Calculated properties

According to r2SCAN+rVV10, the (101) face of tetragonal Bi₂Mg₂Ba (I4/mmm) (a half layer of Ba termination above Mg) has an outward displacement of the outermost Ba atoms relative to the slab centre of -0.59 Å.

According to r2SCAN+U, HfMoO4 (C2/m) (at 300 K) has a lattice thermal conductivity (κl) along [100] of 18 W/m·K, a lattice thermal conductivity along the b axis of 21 W/m·K and a lattice thermal conductivity κl in the c direction of 35 W/m·K.

According to r2SCAN+U, orthorhombic UTl₂F₆ (Immm) has a magnetization of 0.14 T.

At the r2SCAN+rVV10 level, Rb2NpBr4F2 (C2/m) shows a valence-band separation Ev1 − Ev2 within the VBM spin channel of 0.00 eV.

At the r2SCAN meta-GGA level, monoclinic Na₃GdB₂O₆ (P2₁/c) shows a distance to the convex hull of 0.0 meV atom⁻¹, an energy of cohesion of 5.72 eV per atom and a crystal density of 4.02 g/cc.

According to r2SCAN+U, LaCrO4 (I41/amd) has a distance to the convex hull of 2 meV atom⁻¹ and a crystal density of 4.71 g/cc.

According to r2SCAN+rVV10, the (10-1) surface of TlBi2Cl7 (P-1) (ending in Cl over Cl and 3 Cl) has an outward displacement of the outermost Cl atoms relative to the slab centre of -0.01 Å.

According to r2SCAN+rVV10, BaBi5 (Cmmm) has an imaginary part of the interband dielectric function at 0.5 eV of 98, an imaginary part of the interband dielectric function at 0.75 eV of 67, an imaginary part of the interband dielectric function at 1 eV of 48, an imaginary part of the interband dielectric function at 1.25 eV of 40, an imaginary part of the interband dielectric function at 1.5 eV of 28 and an imaginary part of the interband dielectric function at 2 eV of 27.

According to r2SCAN+rVV10, Nb₂AlC(101̄0) (P6₃/mmc)/BaGeF₆(112̄0) (R3̄m) has a d_min (film–substrate) of 2.14 Å and an interfacial dipole energy of 0.799 eV.

At the r2SCAN+rVV10 shifted to the HSE06 gap level, trigonal HgRbSbCl₆ (P312) shows a direct absorption onset at α = 1 μm⁻¹ of 3.71 eV, a computed energy difference ΔE (absorption onset minus band gap) of 0.31 eV, a direct absorption onset at α = 10 μm⁻¹ of 4.54 eV, a direct-transition absorption coefficient α(589 nm) of 0.00 per μm and a maximum theoretical PV efficiency for a 0.5-micrometer-thick absorber (direct absorption only) of 0.3 %.

At the HSE06 hybrid DFT level, the vacancy–scandium complex (V(O)–Sc(Hf)) in ZrHfO₄ (Pc) (chemically ordered alloy) shows a net magnetic moment of the defect with charge +2 of 1 μ_B, a net magnetic moment of the defect with charge +1 of 0 μ_B, a net magnetic moment of the defect with charge 0 of 1 μ_B, a net magnetic moment of the defect with charge -1 of 0 μ_B, a net magnetic moment of the defect with charge -2 of 1 μ_B and a net magnetic moment of the defect with charge -3 of 0 μ_B.

According to r2SCAN with HSE06 band edges, Cr on Y's site in hexagonal Y2O2S (P-3m1) (in the growth that favours it most) has a defect formation enthalpy with the Fermi energy at midgap of 2.00 eV.

According to r2SCAN meta-GGA, Mg2CuSi2 (C2/m) has an imaginary part of the interband dielectric function at 0.5 eV of 19, an imaginary part of the interband dielectric function at 0.75 eV of 14, an imaginary part of the interband dielectric function at 1 eV of 14, an imaginary part of the interband dielectric function at 1.25 eV of 16, an imaginary part of the interband dielectric function at 1.5 eV of 19 and an imaginary part of the interband dielectric function at 2 eV of 19.

At the r2SCAN meta-GGA level, orthorhombic Zn₂Ag₅Ca (Immm) shows a nearest-neighbour bond length d(Ag–Zn) of 2.56 Å and a nearest-neighbour bond length d(Ca–Zn) of 3.13 Å.

According to r2SCAN meta-GGA, NbAs2 (C2/m) (started as C2/m) has a cell length a of 9.370 Å, a lattice parameter b of 3.415 Å, a unit cell dimension c of 7.836 Å, a crystal density of 7.386 g/cc, an average nearest-neighbour interatomic distance of 2.609 Å and a cell angle beta (conventional cell) of 119.5 °. When it is measured, a = 9.354, b = 3.381, c = 7.799 Å (on the paper's own axes) and the density is 7.41 g/cm³ (monoclinic).

According to r2SCAN+U, the (201̄) face of monoclinic Mn₃Rb₂O₄ (C2/c) (O termination above MnO) has a magnetic moment within the atomic spheres of the uppermost Mn atoms of 3.79 μ_B.

According to r2SCAN meta-GGA, Ca6Si5N2 (Pmmn) has a CIELAB lightness L* of 66, an a* of -3, a b* (CIELAB color) of 0.00 and a chroma (C*ab) of 3.

At the r2SCAN, against HSE06's band edges level, a phosphorus substitutional on selenium in beta-Ga₂Se₃ shows an acceptor level position above Ev of 0.59 eV, a trap depth of the deepest defect level, relative to the nearest band edge of 0.59 eV, a defect-related photoluminescence (PL) peak energy of 1.08 eV and a classical capture barrier of 0.68 eV.

At the PET-OMat-S (machine-learned potential) level, hexagonal Lu₂MgN (P6₃/mmc) shows a Voigt–Reuss–Hill shear modulus of 31.95 GPa, an E_Hill of 81.81 GPa, an elastic modulus C11 of 130.2 GPa, an elastic modulus C12 of 41.86 GPa, an elastic modulus C13 of 25.28 GPa and an elastic modulus C33 of 116.2 GPa.

At the r2SCAN+rVV10 level, rhombohedral OsCu₂Cl₆ (R3̄) shows an energy of exfoliation of 19.4 meV/Å², an E_exf of 71 meV atom⁻¹ and a monolayer ionization energy of 5.86 eV.

According to r2SCAN meta-GGA, PbGaTeO6 (P-31c) has a wavelength at the reflectance minimum of 390 nm and a reflectivity at the dip of 11 %.

According to r2SCAN meta-GGA, tetragonal AlZn₂Rh₄Mg (P4/mmm) (remark: metallic, and in good metals electrons carry most of the heat) has a bulk-to-shear modulus ratio of 1.99, a longitudinal speed of sound of 5.75 km s⁻¹, a S-wave velocity VS of 3.15 km s⁻¹, a mean sound velocity vm of 3.51 km s⁻¹, a Debye temperature θD of 438 K and a minimal lattice thermal conductivity (k_min) of 1.2 W/m·K.

According to r2SCAN+rVV10, C4H5NO3 (P212121) (at 4 GPa) has a cell volume per atom of 7.5 Å3/atom. As measured, C4H5NO3 (P212121) at ambient pressure has a volume of 9.60 Å³/atom (295 K, diffraction).

At the r2SCAN+rVV10 level, NiRhSb6 (C2/m) shows an average net Bader charge per Ni atom of -0.25 e, an average net Bader charge per Rh atom of -0.62 e and an average net Bader charge per Sb atom of 0.15 e.